Computed values

Compound	Space group	experiment	Theory	Formation energy from the elements [eV per atom]
YPt₂Pb	P6₃/mmc, no. 194	-	r2SCAN+rVV10	-0.85
Sc₆OsPd₂	P6̄2m, no. 189	-	DFT-PBE	-0.54
RbCoBr₃	R3̄c, no. 167	-	r2SCAN+rVV10	-1.16
Lu₃Ni₂TaO₉	P2₁/c, no. 14	-	r2SCAN+U	-3.05
TmAg₃Zn₂	C222₁, no. 20	-	DFT-r2SCAN	-0.27
TiSiC₂	P4̄m2, no. 115	-	DFT (LDA)	-0.10
zinc telluride	R3m, no. 160	ZnTe (F-43m): formation enthalpy -120 kJ/mol (298 K, thermochemical tables)	optB86b-vdW	-0.41
GeSiS2O2	C2	-	DFT-PBEsol	-1.32
molybdic oxide-II	-	MoO3 (Pnma): formation enthalpy -1.933 eV/atom (298 K)	DFT-r2SCAN	-2.04
MnTlP	P4/nmm, no. 129	-	r2SCAN+rVV10	-0.33
W₂CoB₂	Immm, no. 71	-	r2SCAN+rVV10	-0.44
PtInGa	P4/nmm, no. 129	-	DFT-r2SCAN	-0.60
TiVCSe	P3̄m1, no. 164	-	DFT-PBE	-0.81
Na₂Pt	I4/mcm, no. 140	-	DFT-r2SCAN	-0.20
InPd2Sb	P-6m2	-	DFT-PBE	-0.43
Zr₄Co₇Ge₆	Im3̄m, no. 229	-	MACE-MPA-0 (machine-learned potential)	-0.60